tetragonal Fe2SrP4 (I4/mmm), Cu substituting for Fe, 1 in 8 by optB88-vdW (remark: doubtful: the average over energy may be far from the value at the Fermi level itself, and can even change the other way) => DOS near EF (about ±0.4 eV) 0.569 states/eV per atom
orthorhombic Ga2CoFe5 (Pbam) by LDA (VWN) => DOS near EF (about ±0.4 eV) 0.832 states/eV per atom, spin polarisation near the Fermi level -54.74 %, largest atomic spin magnetic moment 2.386 μ_B
Ti6NiPt (Pm-3), 1 + 1 superlattice by PBEsol => DOS near EF (about ±0.4 eV) 1.254 states/eV per atom
VW2TaS8 (P3m1), neutral W vacancy (site 1 of 2), 36-atom cell by r2SCAN+D3(BJ) => DOS near EF (about ±0.4 eV) 0.245 states/eV per atom, spin polarisation near the Fermi level -17.61 %, largest atomic spin magnetic moment 0.988 μ_B
ZnIn4Ga5 (P1), Li substituting for Ga (site 1 of 5), 1 in 15 by LDA => DOS near EF (about ±0.4 eV) 0.397 states/eV per atom
monoclinic Co2RhFeN (P2/m), O substituting for N, 1 in 6 by r²SCAN => DOS near EF (about ±0.4 eV) 0.654 states/eV per atom, spin polarisation near the Fermi level -72.00 %, net spin magnetisation per cell 44.52 μ_B, largest atomic spin magnetic moment 3.102 μ_B
spinel V2MgO4, +2% biaxial strain in the (001) plane by r2SCAN-L (remark: not the ground state) => DOS near EF (about ±0.4 eV) 0.481 states/eV per atom, spin polarisation near the Fermi level 97.73 %, largest atomic spin magnetic moment 1.830 μ_B; vs experiment: V2MgO4 (Fd-3m): ordered moment = 0.47 μB (for V, the component along c, at a low temperature, by neutron diffraction, on a single crystal)
trigonal Al3AuNiPdHf3 (P3) by MS0 => DOS near EF (about ±0.4 eV) 0.544 states/eV per atom
BaCa3Pd8 (P3m1), Y substituting for Ca (next to 4 Ca and 12 Pd), 1 in 9 by HSEsol => DOS near EF (about ±0.4 eV) 0.257 states/eV per atom
hexagonal Ta5Si3N (P6_3/mcm), vanadium substituting for Ta (17-fold site), 5% V by SCAN+rVV10 => DOS near EF (about ±0.4 eV) 0.373 states/eV per atom
CuAl6 (I4/mmm) by LAK => DOS near EF (about ±0.4 eV) 0.320 states/eV per atom
tetragonal AlRh2W (P4/mmm) by r2SCAN+D3(BJ)-ATM => DOS near EF (about ±0.4 eV) 0.345 states/eV per atom
tetragonal AlGa4Ir (I4/mcm), -2.4% biaxial strain in the (001) plane by LDA (remark: doubtful: the result may owe much to the strain of another method's geometry) => DOS near EF (about ±0.4 eV) 0.376 states/eV per atom
elemental rhodium, substitutional Ru, 1 in 27 by HISS => DOS near EF (about ±0.4 eV) 0.806 states/eV per atom
CaCo5Zn7 (C2), neutral Zn vacancy (next to 1 Ca, 6 Co and 7 Zn), 26-atom cell by r²SCAN => DOS near EF (about ±0.4 eV) 0.436 states/eV per atom, spin polarisation near the Fermi level -16.12 %, net spin magnetisation per cell 14.4 μ_B, largest atomic spin magnetic moment 1.819 μ_B
hexagonal CoRuMo (P6_3/mmc) by WC (remark: doubtful: the average over energy may be far from the value at the Fermi level itself, and can even change the other way) => DOS near EF (about ±0.4 eV) 0.779 states/eV per atom